First-principles data

Task: estimate the r2SCAN+rVV10 result for InPd₃Sb₈ (space group #148).
Answer: EFG tensor eigenvalue Vzz for Pd -2.39 ×10²¹ V/m², asymmetry parameter of the electric field gradient at Pd 0.47, Pd quadrupolar coupling magnitude 38.1 MHz, max. NQR freq. (Pd) 11.0 MHz, EFG tensor eigenvalue Vzz for In 0.17 ×10²¹ V/m² and asymmetry parameter of the electric field gradient at In 0.00

Task: estimate the DFT-r2SCAN result for delta-AlLiO₂.
Answer: EFG tensor eigenvalue Vzz for Li 0.23 ×10²¹ V/m², asymmetry parameter of the electric field gradient at Li 0.00, Li quadrupolar coupling magnitude 0.224 MHz, max. NQR freq. (Li) 0.112 MHz, EFG tensor eigenvalue Vzz for Al -1.68 ×10²¹ V/m² and asymmetry parameter of the electric field gradient at Al 0.00
In experiments on AlLiO2 (P41212), the field gradient asymmetry is 0.69 (for Li, by nuclear magnetic resonance, on a single crystal), the quadrupole coupling is 0.115 MHz (for Li, for ⁷Li, by nuclear magnetic resonance, on a single crystal) and the field gradient asymmetry is 0.656 (for Al, by nuclear magnetic resonance, on a single crystal).